DFT results

Q: What does r²SCAN give for Pd3S (space group Cmcm)?
A: The intrinsic resistivity at 300 K is 30.0 μΩ cm.

Q: What does r²SCAN give for HfZrN (space group Pmn21)?
A: The intrinsic resistivity at 300 K is 33.4 μΩ cm.

Task: estimate the GGA-PBEsol result for TaV2MoP4 (space group Pmm2).
Answer: intrinsic resistivity at 300 K 29.3 μΩ cm

Q: What does r²SCAN give for AgCu6Ge (space group P-6m2)?
A: The intrinsic resistivity at 300 K is 9.0 μΩ cm.

Q: What does r²SCAN give for SrPd (space group Cmcm)?
A: The intrinsic resistivity at 300 K is 27.0 μΩ cm.

Q: What does r²SCAN give for HfNi2Cu (space group I-4m2)?
A: The intrinsic resistivity at 300 K is 7.6 μΩ cm.

Task: estimate the GGA-PBEsol result for Nb2CH (space group P3m1).
Answer: intrinsic resistivity at 300 K 9.6 μΩ cm

Q: What does GGA-PBEsol give for Nb3Ru2Mo (space group Amm2)?
A: The intrinsic resistivity at 300 K is 29.6 μΩ cm.

Task: estimate the r²SCAN result for ZrTa (space group P4/nmm) (in the ZrMo lattice).
Answer: intrinsic resistivity at 300 K 32.3 μΩ cm

Task: estimate the r²SCAN result for Ir2RhZn (space group Pmm2).
Answer: intrinsic resistivity at 300 K 17.8 μΩ cm

Q: What does r²SCAN give for BaMg2InGa (space group I4mm)?
A: The intrinsic resistivity at 300 K is 18.0 μΩ cm.

Task: estimate the GGA-PBEsol result for Nb3Mo5 (space group Fmmm).
Answer: intrinsic resistivity at 300 K 4.6 μΩ cm

Q: What does PBEsol+SOC give for Ti4WIr3 (space group I4/mmm)?
A: The intrinsic resistivity at 300 K is 41.0 μΩ cm.

Q: What does r²SCAN give for Cu3Ag (space group P4/nmm)?
A: The intrinsic resistivity at 300 K is 2.5 μΩ cm.

Q: What does r²SCAN give for LaNiCu4 (space group P-6m2)?
A: The intrinsic resistivity at 300 K is 22.0 μΩ cm.

Task: estimate the r²SCAN result for Sc3IrAl3Ge2 (space group P-62m).
Answer: intrinsic resistivity at 300 K 42.0 μΩ cm

Q: What does r²SCAN give for Sr2Ni3P4 (space group P-4m2)?
A: The intrinsic resistivity at 300 K is 31.8 μΩ cm.

Q: What does GGA-PBEsol give for SrLaRu2Ge2 (space group P4mm)?
A: The intrinsic resistivity at 300 K is 68.9 μΩ cm.

Q: What does r²SCAN give for NaBa2O (space group Cmme)?
A: The intrinsic resistivity at 300 K is 26.0 μΩ cm.

Q: What does r²SCAN give for Nb4B2SnSb (space group P-6m2)?
A: The intrinsic resistivity at 300 K is 24.1 μΩ cm.

Task: estimate the r²SCAN result for TbHg (space group Pm-3m).
Answer: intrinsic resistivity at 300 K 44.0 μΩ cm

Task: estimate the r²SCAN result for W2Mo (space group Cmmm).
Answer: intrinsic resistivity at 300 K 6.1 μΩ cm

Task: estimate the r²SCAN result for Mg4Ir7As6 (space group Im-3m).
Answer: intrinsic resistivity at 300 K 100.0 μΩ cm

Task: estimate the r²SCAN result for WC-type MoP (under +1.5% shear between [0001] and [11-20]).
Answer: intrinsic resistivity at 300 K 11.2 μΩ cm

Q: What does r²SCAN give for CuBe (space group Pm-3m)?
A: The intrinsic resistivity at 300 K is 3.9 μΩ cm.

Q: What does r²SCAN give for pyrite-type PdAs2?
A: The intrinsic resistivity at 300 K is 25.0 μΩ cm.

Q: What does r²SCAN give for ScZrSnC (space group P63mc)?
A: The intrinsic resistivity at 300 K is 18.0 μΩ cm.

Q: What does r²SCAN give for TiNi (space group Pnma) (remark: doubtful)?
A: The intrinsic resistivity at 300 K is 65.8 μΩ cm.
When TiNi (martensite, P21/m) is measured, the resistivity is 76 μΩ cm.

Q: What does r²SCAN give for CaIrGe3 (space group I4mm)?
A: The intrinsic resistivity at 300 K is 32.0 μΩ cm.

Task: estimate the r²SCAN result for PdTe (space group Cmcm).
Answer: intrinsic resistivity at 300 K 19.1 μΩ cm
Experiment gives PdTe (NiAs-type hexagonal, P63/mmc) a resistivity of 61.7 μΩ cm (single crystal, 300 K, four-probe resistivity).

Task: estimate the r²SCAN result for Ru3Rh2Pt (space group P3m1).
Answer: intrinsic resistivity at 300 K 13.1 μΩ cm

Task: estimate the r²SCAN result for YPt3B (space group P4mm).
Answer: intrinsic resistivity at 300 K 9.4 μΩ cm